DFT results

isotropic Eliashberg theory in r2SCAN run on Pd4Ca2As3 (I-4m2) finished: isotropic Migdal–Eliashberg critical temperature = 1.1 K
isotropic Eliashberg theory in r2SCAN run on rock-salt YS (Fm-3m) finished: isotropic Migdal–Eliashberg critical temperature = 4.4 K; vs lab value: superconducting temperature = 1.9 K (NaCl type)
isotropic Eliashberg theory in r2SCAN run on ScS (scandium monosulfide) (P63/mmc), spin-orbit: if heavy finished: isotropic Migdal–Eliashberg critical temperature = 2.4 K; vs lab value: ScS (Fm-3m): superconducting temperature = 4.8 K (by specific heat, on a polycrystal)
isotropic Eliashberg theory in r2SCAN run on fluorite-type CoSi2 (Fm-3m) finished: isotropic Migdal–Eliashberg critical temperature = 0.4 K; vs lab value: superconducting temperature = 1.2 K (CaF2 type)
isotropic Eliashberg theory in r2SCAN run on Mo7Si (Pm-3), spin-orbit: if heavy finished: isotropic Migdal–Eliashberg critical temperature = 6.5 K
isotropic Eliashberg theory in PBEsol run on InRh3Ca2 (R-3m) finished: isotropic Migdal–Eliashberg critical temperature = 0.7 K